Ag₂O₃ (space group Fdd2, #43), Co-for-Ag substitution
functional: r²SCAN with HSE06 band edges
remark: further charges may be stable
zero-phonon line for hole capture in charge state 0: 0.98 eV
structural relaxation energy after a defect of charge 0 captures a hole: 0.10 eV
vertical emission energy for radiative hole capture by the 0 state: 0.89 eV
spectral width of the emission at T = 300 K (h⁺ capture, initial q = 0): 0.17 eV

RhPt₅B₃ (space group C2/m, #12)
functional: DFT (r2SCAN)
electronic DOS at the Fermi energy: 0.23 per eV per atom

Pd₅CuAl₆ (space group Cmmm, #65)
functional: DFT (r2SCAN)
N_4d(EF) of Pd in states/(eV·Pd atom): 0.17
N_3d(EF) of Cu in states/(eV·Cu atom): 0.064
N_3p(EF) of Al in states/(eV·Al atom): 0.26

AcPuO₄(OH)₂ (space group P1̄, #2)
functional: r²SCAN shifted to the HSE06 gap
n (λ = 589 nm, E at 51° to c): 1.86
n (λ = 589 nm, E at 32° to a): 2.21
refractive index at 589 nm for light polarized at 46° to b: 2.30

MgTi₄Ni₅ (space group P4/mmm, #123)
functional: DFT (r2SCAN)
wavelength of the reflectance dip: 650 nm
reflectance at the dip: 34 %

Ra₂MnB₆O₁₂ (space group R3̄, #148)
functional: r²SCAN+U
zz component of the Ra electric-field-gradient tensor in its principal axis system: 19.1 ×10²¹ V/m²
radium electric field gradient (EFG) asymmetry parameter: 0.00
zz component of the Mn electric-field-gradient tensor in its principal axis system: -1.83 ×10²¹ V/m²
manganese electric field gradient (EFG) asymmetry parameter: 0.00
magnitude of CQ(Mn): 14.6 MHz
highest Mn NQR frequency: 4.38 MHz

rock salt HoP, electron transport
functional: hybrid DFT (HSE06)
Seebeck coefficient (1e+18 cm⁻³ doping, 300 K): -5 μV K⁻¹
Seebeck coefficient (1e+19 cm⁻³ doping, 300 K): -5 μV K⁻¹
Seebeck coefficient (1e+20 cm⁻³ doping, 300 K): -7 μV K⁻¹
Seebeck coefficient (1e+21 cm⁻³ doping, 300 K): -16 μV K⁻¹

Rb₂Li₄BiSb (space group Pmm2, #25)
functional: r²SCAN+rVV10
electron effective mass along [010]: 0.19 m_e
electron m* (∥ c): 0.24 m_e
effective electron mass in the a direction: 0.27 m_e

BaBi₂Al₄O₁₂ (space group I4/m, #87), at 300 K
functional: DFT (r2SCAN)
median mean free path (MFP) of heat-conducting phonons: 63 nm
median heat-carrier speed: 2.9 km s⁻¹
median lifetime of the phonons responsible for heat conduction: 22 ps

(100) FePtPdNi surface (space group I4̄m2, #119), 7.6 Å film
functional: BEEF-vdW
electronic density of states near the Fermi level (within about 0.2 eV): 1.026 states/eV per atom
spin polarization P close to the Fermi level: -61.45 %
largest local spin magnetic moment μ_spin: 3.186 μ_B

hexagonal Y₂O₃ (space group P3̄m1, #164)
functional: DFT (r2SCAN)
G_VRH: 52.28 GPa
VRH-averaged elastic modulus E: 140.8 GPa
stiffness matrix element C11: 263.4 GPa
stiffness matrix element C12: 149.2 GPa
stiffness matrix element C13: 101.6 GPa
stiffness matrix element C33: 184.9 GPa
lab value: Y2O3 (Ia-3): Young's modulus 176.2 GPa (polycrystal, 99.99% dense, ultrasonic pulse-echo); Y2O3 (cubic, Ia-3): shear modulus 66.3 GPa

ordered Ta₀.₅Nb₀.₅Mo (space group P4/mmm, #123)
functional: DFT (r2SCAN)
modulus of elasticity in shear: 78.7 GPa
modulus of elasticity: 212 GPa
Poisson ratio (ν): 0.35
ρ_calc: 11.6 g/cm^3
B: 234 GPa
universal anisotropy index (5G_V/GR + KV/KR − 6): 0.65

RbGeB₃O₇ (space group Pna2₁, #33)
functional: DFT (r2SCAN)
zz component of the Rb electric-field-gradient tensor in its principal axis system: -3.47 ×10²¹ V/m²
rubidium electric field gradient (EFG) asymmetry parameter: 0.75
magnitude of CQ(Rb): 11.2 MHz
highest Rb NQR frequency: 6.09 MHz
zz component of the Ge electric-field-gradient tensor in its principal axis system: -5.42 ×10²¹ V/m²
germanium electric field gradient (EFG) asymmetry parameter: 0.87

HfO2 (space group P42/nmc), N on O's site
functional: r²SCAN with HSE06 band edges
remark: further charges may be stable
ε(3+/+) − Ev: 1.94 eV
Ec − ε(3+/+): 4.42 eV
ε(+/-) − Ev: 2.31 eV
Ec − ε(+/-): 4.06 eV

CaBi₄S₇ (space group Cm, #8)
functional: r²SCAN+rVV10
remark: without LO-TO splitting
highest optical phonon frequency at Γ: 301 cm⁻¹

CoNi₁₄Cu (space group Amm2, #38)
functional: hybrid DFT (HSE06)
calculated energy gap: 0.00 eV

CuHg₂GaS₄ (space group I4̄, #82)
functional: DFT (LDA)
lowest optical-branch frequency at the BZ center (negative for an imaginary mode): 37.26 cm⁻¹

C₇H₉CuNO₇P₂ (space group P1̄, #2)
functional: hybrid DFT (HSE06)
calculated energy gap: 3.58 eV

YAg₂InS₄ (space group Imma, #74)
functional: DFT (r2SCAN)
zz component of the Y electric-field-gradient tensor in its principal axis system: -2.46 ×10²¹ V/m²
yttrium electric field gradient (EFG) asymmetry parameter: 0.14
zz component of the In electric-field-gradient tensor in its principal axis system: 6.90 ×10²¹ V/m²
indium electric field gradient (EFG) asymmetry parameter: 0.23
magnitude of CQ(In): 129 MHz
highest In NQR frequency: 21.4 MHz

Ca₂La₂Mg₃ (space group Cmmm, #65)
functional: DFT (r2SCAN)
atomic volume: 34.1 Å^3/atom

KLi₆TaO₆ (space group R3̄m, #166), at 300 K
functional: DFT (r2SCAN)
phonon thermal conductivity: 7.8 W/m-K
isotopically pure lattice thermal conductivity: 7.9 W/m-K
lattice thermal conductivity at a crystallite size of 100 nm: 5.5 W/m-K
phonon thermal diffusivity: 2.6 mm²/s
volumetric heat capacity at constant volume: 3.01 MJ/(m³ K)
anharmonic linewidth/frequency (heat-capacity-weighted, %): 1.8

Li₈Sb₂Po (space group Immm, #71)
functional: r²SCAN with spin–orbit coupling
valence-band spin splitting Δv: 0.00 meV
linear spin-splitting coefficient for holes: 0.00 eV Å
magnitude of the conduction-band spin splitting: 0.00 meV
spin-splitting coefficient α for conduction electrons: 0.00 eV Å

Ba₄RhO₂ (space group Cmcm, #63)
functional: r²SCAN+rVV10
real part of the dielectric function at 633 nm: 4.2
imaginary part of the dielectric function at 633 nm: 16

La₂NiSn₆ (space group Amm2, #38)
functional: DFT (r2SCAN)
elastic tensor component C11: 105 GPa
elastic tensor component C12: 43.6 GPa
elastic tensor component C13: 37.2 GPa
elastic tensor component C22: 122 GPa
elastic tensor component C23: 36.5 GPa
elastic tensor component C33: 128 GPa

AgBO2 (space group C2/m)
functional: DFT (r2SCAN)
effective electron mass at 29° to the [101] direction: 0.41 m_e
effective electron mass at 9° to the [101̄] direction: 0.88 m_e
electron effective mass along [010]: 1.8 m_e

Sr(OH)Br (space group C2/m, #12)
functional: DFT (r2SCAN)
electron effective mass along [010]: 0.37 m_e
electron effective mass at 36° from the normal to the bc plane: 0.39 m_e
electron m* at 36° relative to the c axis: 0.40 m_e

CuSnAsS4 (space group Imma), electrons
functional: HSE06 with spin–orbit coupling
largest ratio of power factor to scattering time at 300 K: 5.1 ×10¹⁰ W/(m K² s)
largest ratio of power factor to scattering time at 600 K: 15 ×10¹⁰ W/(m K² s)
largest ratio of power factor to scattering time at 900 K: 26 ×10¹⁰ W/(m K² s)

Cs2ZnCl4 (space group Pnma)
functional: r²SCAN+rVV10
ratio of bulk modulus to shear modulus: 2.07
longitudinal wave speed cL: 2.78 km s⁻¹
shear wave velocity: 1.51 km s⁻¹
average elastic wave velocity vm: 1.68 km s⁻¹
Debye temperature: 158 K
κph,min: 0.32 W/m-K

(001) Y₃HfRh₄ surface (space group P4/mmm, #123), terminated by a half layer of Y, with Rh beneath
functional: DFT (r2SCAN)
work function Φ: 2.20 eV

Ag₈GaAl₂ (space group C2/m, #12)
functional: DFT (r2SCAN)
L*: 87
CIE a*: 3
CIELAB b*: 3
C* (CIELAB color): 4

BePH (space group C2/m, #12)
functional: r²SCAN+rVV10
formation energy per atom: -0.18 eV per atom

La2NiIr3Sb4 (space group P-4m2)
functional: DFT (r2SCAN)
intensity reflection coefficient at 450 nm: 39 %
intensity reflection coefficient at 550 nm: 40 %
intensity reflection coefficient at 633 nm: 42 %
intensity reflection coefficient at 650 nm: 42 %